Computed values

PBEsol, harmonic run on TiRuTe (F-43m), element: Te finished: top-to-bottom frequency ratio of the lowest-lying gap in the PBEsol phonon spectrum (1 when there is no gap) = 1, harmonic ZPVE at the GGA-PBEsol level = 35.5 meV atom⁻¹, vibrational entropy at 298 K (PBEsol) = 89.4 J/(mol K), constant-volume heat capacity at 298 K (PBEsol, harmonic approximation) = 69.3 J/(mol K), normalized first moment of the Te partial phonon DOS (PBEsol) = 158 cm-1, Te RMS thermal displacement per Cartesian direction at 298 K from PBEsol = 0.065 Å
PET-OMAD-S (machine-learned potential) run on KNbO2 (P63/mmc) finished: minimum optical phonon frequency ω_min at the Γ point (imaginary modes negative) = 67.37 cm-1, average linear thermal expansion coefficient at 300 K = 10.00 ×10⁻⁶ K⁻¹, CTE perpendicular to c at 300 K = 8.135 ×10⁻⁶ K⁻¹, linear thermal expansivity along c at 300 K = 13.74 ×10⁻⁶ K⁻¹, Grüneisen γ(300 K) = 1.588, Cp(300 K) = 81.44 J/(mol K)
PBEsol, quasi-harmonic to first order, at constant pressure, with the electrons' part, if any run on La3Y (Pm-3m) finished: isobaric heat capacity Cp at 300 K (PBEsol) = 103.2 J/(mol K)
PBEsol, quasi-harmonic to first order, at constant pressure, with the electrons' part, if any run on Nb7B6C3 (Cmmm) finished: isobaric heat capacity Cp at 300 K (PBEsol) = 282 J/(mol K)
PET-OMAD-S (machine-learned potential) run on L10 NiCu (P4/mmm) finished: minimum optical phonon frequency ω_min at the Γ point (imaginary modes negative) = 193.3 cm-1, average linear thermal expansion coefficient at 300 K = 14.10 ×10⁻⁶ K⁻¹, Grüneisen γ(300 K) = 2.253, Cp(300 K) = 47.50 J/(mol K), entropy at 298.15 K = 57.60 J/(mol K); vs experimental value: Cu0.5Ni0.5 (alloy, Fm-3m): heat capacity 24 J/(mol K) (nominal 50/50 alloy)
PET-OMAD-S (machine-learned potential) run on InAl2N3 (P3m1) finished: minimum optical phonon frequency ω_min at the Γ point (imaginary modes negative) = 107.1 cm-1, average linear thermal expansion coefficient at 300 K = 3.451 ×10⁻⁶ K⁻¹, CTE perpendicular to c at 300 K = 4.350 ×10⁻⁶ K⁻¹, linear thermal expansivity along c at 300 K = 1.651 ×10⁻⁶ K⁻¹, Grüneisen γ(300 K) = 0.744, Cp(300 K) = 102.90 J/(mol K)
PET-OMAD-S (machine-learned potential) run on SrAg2Si2 (I4/mmm) finished: minimum optical phonon frequency ω_min at the Γ point (imaginary modes negative) = 87.57 cm-1, average linear thermal expansion coefficient at 300 K = 16.02 ×10⁻⁶ K⁻¹, Grüneisen γ(300 K) = 1.867, Cp(300 K) = 119.85 J/(mol K), entropy at 298.15 K = 175.40 J/(mol K)
DFT (PBEsol) run on cubic BAs (F-43m) finished: average linear thermal expansion coefficient at 300 K = 3.974 ×10⁻⁶ K⁻¹, Grüneisen γ(300 K) = 0.805, Cp(300 K) = 34.38 J/(mol K), entropy at 298.15 K = 31.54 J/(mol K); vs experimental value: linear thermal expansion coefficient 3.85 10⁻⁶/K (cubic, X-ray diffraction), Grüneisen parameter 0.82 (295 K, from measured expansion), heat capacity 34 J/(mol K) (zincblende, 300 K), standard entropy 31.5 J/(mol K) (298 K)